| Formula | Space group | experimental value | Theory | Volume [Å^3/atom] |
|---|---|---|---|---|
| uranyl metaborate (UB₂O₆) | C2 | volume 12.88 Å³/atom (296 K, diffraction) | r2SCAN+rVV10 | 12 |
| Hg₂SrTl | Fm3̄m | - | GGA-PBEsol | 26 |